Simulation summary

[PET-MAD-S 1.6 (machine-learned potential)] Co₆Ge₆Hf (space group P6/mmm), under biaxial strain of +0.8% in the (10-10) plane: volume = 12.9 Å³/atom
[r2SCAN] SrY₃ (space group P-6m2): volume = 37.3 Å³/atom
[r2SCAN] Zn2Te3O8 (space group C2/c): volume = 14.8 Å³/atom [expt.: volume 14.82 Å³/atom (diffraction)]
[r2SCAN] B₃LiN₆Sr₄ (space group Im-3m): volume = 14.7 Å³/atom [expt.: volume 14.80 Å³/atom (diffraction)]
[LDA] cubic boron monophosphide, under uniaxial strain of -2% in the [110] direction: volume = 11.4 Å³/atom [expt.: unstrained BP (F-43m): volume 11.68 Å³/atom (diffraction)]
[rVV10] STeW (space group P-3m1): volume = 22.4 Å³/atom
[PBEsol] PbSc (space group Cmcm): volume = 24.5 Å³/atom
[LDA] LaPO4 (space group P21/c): volume = 12.3 Å³/atom [expt.: volume 12.74 Å³/atom (diffraction)]
[r2SCAN] AlHfRu₂ (space group P4/mmm): volume = 15.1 Å³/atom
[optPBE-vdW] H₄LaLu (space group P4/mmm), m/n superlattice, m = 1, n = 1: volume = 12.8 Å³/atom
[r2SCAN] CaLa2Cu2Al7 (space group R-3m): volume = 19.7 Å³/atom
[PET-OMat-S (machine-learned potential)] VZn₅ (space group Cmmm): volume = 14.3 Å³/atom
[r2SCAN+rVV10] Cl₈H₂PaRb (space group P-1): volume = 25.9 Å³/atom
[r2SCAN] barium tin oxide (space group Cmcm): volume = 14.6 Å³/atom [expt.: BaSnO3 (Pm-3m): volume 13.87 Å³/atom (diffraction)]
[r2SCAN] AlLa₂Si (space group P2₁/m): volume = 27.8 Å³/atom
[r2SCAN] LuIrSi (space group Pnma): volume = 17.0 Å³/atom [expt.: volume 16.97 Å³/atom (diffraction)]